First-principles data

Formula, Space group, System, Method, Remark, Result, experiment
Ca1 La1 Mn1 O6 Ti1, "Pc, monoclinic", -, r2SCAN+U, -, average on-site plus induced spin moment μ_s per Mn 4 μ_B, -
C1 La2 Mg1 Sb1, "P4/mmm, tetragonal", -, DFT (r2SCAN), "metallic, and in good metals electrons carry most of the heat", Pugh's ductility index (B/G) 1.53; longitudinal speed of sound 4.79 km s⁻¹; speed of sound (transverse waves) 2.83 km s⁻¹; v_m 3.13 km s⁻¹; θ_D 319 K; theoretical minimum κ_L 0.68 W/(m K), -
Pd1 S12 Ti6, "C2/m, monoclinic", -, DFT (r2SCAN), -, Drude plasma frequency 1.46 eV; r.m.s. Fermi speed 2.65 ×10⁵ m/s; resistivity–mean free path product (ρλ) 65.8 ×10⁻¹⁶ Ω m²; smallest intraband plasma frequency 1.14 eV; maximum Drude plasma frequency 1.67 eV; figure of merit ρλ along the optimal transport axis 51.8 ×10⁻¹⁶ Ω m², -
Nb5P4, I4/m, -, DFT (r2SCAN), -, formation energy -0.87 eV/atom, -
Al2 In5 Zr4, "P2/m, monoclinic", -, DFT (r2SCAN), -, Zr 4d PDOS at E_F (states/eV/Zr atom) 1.00; In 5s PDOS at E_F (states/eV/In atom) 0.022; In 5p PDOS at E_F (states/eV/In atom) 0.18; Al 3p PDOS at E_F (states/eV/Al atom) 0.17, -
Au1 Ba1 F1, "Cmcm, orthorhombic", -, r2SCAN+rVV10, -, absorptance averaged over the solar spectrum in the opaque limit 71 %; hyperbolic bandwidth 0.00 eV; average interband dielectric loss factor ε″ over the 800–2500 nm band 0.43, -
ordered YSc0.5Ga0.5N2, "Pmmm, orthorhombic", -, r2SCAN+SOC, -, formation energy -1.39 eV/atom, -
H2 Pd1 Rb1, "Cmcm, orthorhombic", -, DFT (r2SCAN), -, visible light transmittance of a 10 nm film 87 %; hyperbolic bandwidth 1.46 eV; average interband dielectric loss factor ε″ over the 800–2500 nm band 0.04, -
ordered Ga0.4Sc0.6N, "C2/m, monoclinic", +2% biaxial strain in the (010) plane, DFT (PBEsol), -, theoretical min. direct gap 1.583 eV, -
cubic Y2O3, Ia-3, Zr on Y's site next to interstitial H, hybrid DFT (HSE06), -, metastable (2+/+) double donor level above the valence band 4.94 eV; metastable (2+/+) double donor level below the conduction band 0.72 eV; metastable (+/0) donor level above the valence band 1.48 eV; metastable (+/0) donor level below the conduction band 4.18 eV, -
cadmium monoxide, "Fm-3m, cubic", -, hybrid DFT (HSE06), -, theoretical minimum direct band gap 2.27 eV; theoretical density 8.18 g/cm3; E_hull (compound itself excluded from the hull) -302 meV atom⁻¹, "smallest direct gap 2.28 eV (100 K, thermoreflectance), density 8150 kg/m³ (cubic, 298 K)"
PtSe2/Bi2Te2Se heterobilayer, -, -, r2SCAN+rVV10, -, E_bind 14.50 meV/Å²; interfacial distance 3.498 Å, -
Ba1 F1 Ga1 Sb1, "P4/nmm, tetragonal", -, r2SCAN+rVV10, -, Ga NQCC (absolute value) 8.05 MHz; highest ν_NQR(Ga) 4.02 MHz; V_zz(Sb) -15.6 ×10²¹ V/m²; electric field gradient asymmetry η at the antimony nucleus 0.00; Sb NQCC (absolute value) 205 MHz; highest ν_NQR(Sb) 61.5 MHz, -
O5 Pr2 S2 Ti2, "I4/mmm, tetragonal", free holes, hybrid DFT (HSE06), -, "Seebeck coefficient (1e+18 cm⁻³ doping, 900 K) 687 μV K⁻¹; Seebeck coefficient (1e+19 cm⁻³ doping, 900 K) 489 μV K⁻¹; Seebeck coefficient (1e+20 cm⁻³ doping, 900 K) 294 μV K⁻¹; Seebeck coefficient (1e+21 cm⁻³ doping, 900 K) 134 μV K⁻¹", -
Cs1 H1 O7 Si3, "P2_12_12_1, orthorhombic", -, DFT (r2SCAN), -, volume per atom 15.0 A^3/atom, volume 14.89 Å³/atom (diffraction)
silver(III) fluoride, "Im-3, cubic", -, hybrid DFT (HSE06), -, maximum absolute local magnetic moment on Ag (atomic-sphere integration) 0.88 μ_B, -
Sr2MgBiSb, Cmc21, holes, HSE06 + SOC, -, "Seebeck coefficient (1e+18 cm⁻³ doping, 900 K) 507 μV K⁻¹; Seebeck coefficient (1e+19 cm⁻³ doping, 900 K) 409 μV K⁻¹; Seebeck coefficient (1e+20 cm⁻³ doping, 900 K) 218 μV K⁻¹; Seebeck coefficient (1e+21 cm⁻³ doping, 900 K) 61 μV K⁻¹", -
Ir1 Mg6 Pt5, "Cmmm, orthorhombic", -, DFT (r2SCAN), -, hyperbolic bandwidth 0.00 eV; average interband dielectric loss factor ε″ over the 800–2500 nm band 28, -
Pd4Pt5Ag2, C2/m, -, DFT (r2SCAN), -, volume per atom 15.7 A^3/atom, -
protonated trititanate, "C2/m, monoclinic", -, r2SCAN+rVV10, -, theoretical minimum direct band gap 3.59 eV, "Ti3O5(OH)2 (layered trititanate, C2/m): band gap 3.65 eV (nanostructure, UV-vis diffuse reflectance)"
Ag2 Cd1 Se1 Si1 Te3, "Aem2, orthorhombic", Cm order with 42% unlike pairs, PBE0-1/3, -, theoretical E_g 2.19 eV, -
C1 Hf6 N5, "C2/m, monoclinic", -0.8% uniaxial strain along [010], DFT (PBEsol), -, distance from Hf to its farthest first-shell neighbor 2.286 Å; ⟨ε_⊥⟩ 0.218 %, -
Ca1 P1 Rb1 Se4, "P2_1/m, monoclinic", -, r2SCAN+rVV10, -, electron effective mass m* 0.69 m₀, -
C14H12IN3O6, "P-1, triclinic", -, r2SCAN+rVV10, -, average C Bader charge 0.18 e; average H Bader charge 0.20 e; average O Bader charge -0.74 e; average N Bader charge -0.18 e; average I Bader charge 0.12 e, -
B1 La1 N2, "R-3c, rhombohedral", -, DFT (r2SCAN), -, theoretical E_g 2.43 eV, -
Ga1 Sc4 Te3, "Pm-3m, cubic", -, r2SCAN+rVV10, -, formation energy -1.11 eV/atom, -
Mg1 P1 Pt1, "Pmc2_1, orthorhombic", -, DFT (r2SCAN), -, Pt 5d PDOS at E_F (states/eV/Pt atom) 0.12; P 3p PDOS at E_F (states/eV/P atom) 0.22, -
NiCoSe4, P2/m, -, r2SCAN+rVV10, -, Drude plasma frequency 3.74 eV; r.m.s. Fermi speed 5.41 ×10⁵ m/s; resistivity–mean free path product (ρλ) 20.3 ×10⁻¹⁶ Ω m²; smallest intraband plasma frequency 2.79 eV; maximum Drude plasma frequency 4.30 eV; figure of merit ρλ along the optimal transport axis 15.9 ×10⁻¹⁶ Ω m², -
Al2 Sc1 Si1, "I4/mmm, tetragonal", -, DFT (r2SCAN), -, Sc 3d PDOS per atom integrated over occupied states 2.2; occupied Sc 3d band center relative to the Fermi level -2.04 eV; Al 3p PDOS per atom integrated over occupied states 2.2; occupied Al 3p band center relative to the Fermi level -3.68 eV; Si 3p PDOS per atom integrated over occupied states 2.7; occupied Si 3p band center relative to the Fermi level -3.35 eV, -
Cl8 H2 Os1 Rb1, "P-1, triclinic", -, r2SCAN+rVV10, -, formation energy -0.98 eV/atom, -
Cu1 Ir1 Zn3, "C2/m, monoclinic", -, DFT (r2SCAN), -, hyperbolic bandwidth 0.00 eV; average interband dielectric loss factor ε″ over the 800–2500 nm band 39, -
Ta4FeRh, P4/mcc, -, DFT (r2SCAN), -, density of states at the Fermi energy including spin-orbit interaction 0.71 per eV per atom; spin-orbit-corrected cohesive energy E_coh 6.83 eV/atom, -